{"compound": "P42/mnm GeO2(110) on Fm-3m ZrO2(110)", "method": "r2SCAN+rVV10", "work of separation (WoS) [J/m^2]": 1.61, "closest atomic contact across the interface [Å]": 1.79, "interfacial dipole [eV]": 2.96}
{"compound": "U2H2BrCl3", "space_group": "P3m1", "method": "r2SCAN+rVV10", "hole eff. mass (ab plane) [m_0]": 12}
{"compound": "LuBi3O6", "space_group": "R-3", "system": "carriers: holes", "method": "DFT-HSE06", "hole mass mh along the lowest-mass direction with the HSE06 hybrid functional [m_0]": 2.65, "largest eigenvalue of the HSE06 hole effective mass tensor [m_0]": 6.81, "assured valence-band density of states effective mass at the HSE06 level [m_0]": 2.33, "Nv*K* for holes (HSE06)": 3.1, "assured HSE06 complexity factor for holes": 1.0, "HSE06 minimum direct VB1–VB2 splitting near the VBM [eV]": 0.09}
{"compound": "GaBa3O4F", "space_group": "I4/mcm, #140", "method": "vdW-DF3-opt2", "computed Eg (direct) [eV]": 4.190}
{"compound": "In11S16", "space_group": "P-4m2, #115", "method": "DFT-r2SCAN", "volume [Å³ per atom]": 24.0}
{"compound": "Ru3BaGe6", "space_group": "Cmcm, #63", "method": "DFT-r2SCAN", "minimum ruthenium–germanium bond distance d_min [Å]": 2.38, "minimum barium–germanium bond distance d_min [Å]": 3.37}
{"compound": "hexagonal perovskite Ta4Ba5O15", "system": "geometry: r2SCAN", "method": "QSGW with the vertex", "computed Eg^dir [eV]": 5.93}
{"compound": "rutile-type SiO2", "system": "-2% uniaxial strain parallel to [100]", "method": "DFT-HSE06", "computed band-gap energy [eV]": 7.78, "measured": "unstrained SiO2 (P42/mnm): optical gap 8.75 eV (single crystal, 290 K, optical absorption threshold)"}
{"compound": "Sr2Pd5As4", "space_group": "Fmmm", "method": "DFT-r2SCAN", "CIELAB lightness L*": 74, "CIE 1976 a* coordinate": -3, "yellowness (b*)": 8, "chroma (C*ab)": 8}
{"compound": "Na2Ti6O13", "space_group": "C2/m", "system": "on the r2SCAN structure", "method": "mBJ", "computed band-gap energy [eV]": 3.76, "measured": "band gap 3.5 eV (powder)"}
{"compound": "Ni14MoNb", "space_group": "P4/mmm, #123", "method": "r2SCAN + SOC", "spin part of the magnetisation [T]": 0.26}
{"compound": "InRhTiMg", "space_group": "P4mm, #99", "method": "DFT-r2SCAN", "minimum titanium–rhodium bond distance d_min [Å]": 2.60, "minimum magnesium–rhodium bond distance d_min [Å]": 2.77, "minimum titanium–indium bond distance d_min [Å]": 3.00}
{"compound": "ZnMnY2C", "space_group": "P4/mmm, #123", "method": "DFT-r2SCAN", "slope of ln(magnetic moment) vs. ln(volume)": 0.81, "bulk modulus (K) [GPa]": 87.0}
{"compound": "BeLiSb", "space_group": "P63mc, #186", "system": "p-type conduction", "method": "HSE06 + SOC", "maximum power factor divided by relaxation time at 300 K with a Seebeck coefficient magnitude of at least 100 μV/K [×10¹⁰ W/(m K² s)]": 4.0}
{"compound": "InSc2YN4", "space_group": "Pmmm, #47", "method": "DFT-r2SCAN", "effective mass of electrons [m_0]": 0.34}
{"compound": "BaSrRu2Ge2", "space_group": "P4mm", "method": "DFT-r2SCAN", "density of states at the Fermi level [per eV per atom]": 0.38}
{"compound": "NiHfGe", "space_group": "Pnma, #62", "method": "DFT-r2SCAN", "ΔEf [eV/atom]": -0.77}
{"compound": "CrY2O6", "space_group": "I-42m, #121", "method": "DFT-r2SCAN", "remark": "signs depend on the cell's orientation", "ionic Pockels tensor component r63^ion [pm/V]": 1.88, "ionic Pockels tensor component r41^ion [pm/V]": 1.55}
{"compound": "CsTeF6", "space_group": "R-3m", "method": "DFT-r2SCAN", "average Bader volume per Cs atom [Å³]": 36.1, "average Bader volume per Te atom [Å³]": 10.4, "average Bader volume per F atom [Å³]": 18.1}
{"compound": "ordered TiGe0.125Si0.875", "space_group": "P-1, #2", "system": "T = 300 K", "method": "DFT-r2SCAN", "percentage ratio of third-order to harmonic forces under classical thermal sampling": 13, "percentage contribution of four-phonon processes to the scattering of heat-carrying phonons": 1}
{"compound": "ordered Ta0.5Nb0.5Fe", "space_group": "Fm-3m, #225", "method": "DFT-r2SCAN", "μ0M [T]": 0.41, "spin polarization P at the Fermi energy [%]": 62}
{"compound": "ZrAlZn", "space_group": "I4mm", "method": "PET-MAD-S 1.6 (machine-learned potential)", "ΔEf [eV/atom]": -0.34}
{"compound": "NiErGeSi2", "space_group": "Cmmm, #65", "method": "r2SCAN+DMFT at 600 K with a fixed double counting, paramagnetic", "remark": "4f levels left out; 4f moments left out", "band gap of the paramagnetic state from DMFT [eV]": 0.0, "mass enhancement m*/m from DFT+DMFT": 1.04, "γ_DMFT per f.u. [mJ/(mol K²)]": 2.7, "largest DMFT instantaneous on-site magnetic moment (z component) [μB]": 0.94, "largest dynamically screened local magnetic moment along a single axis in the paramagnetic phase (DMFT) [μB]": 0.03}
{"compound": "Sn2MgO5", "space_group": "C2/c, #15", "method": "DFT-HSE06", "ΔEf [eV/atom]": -1.92}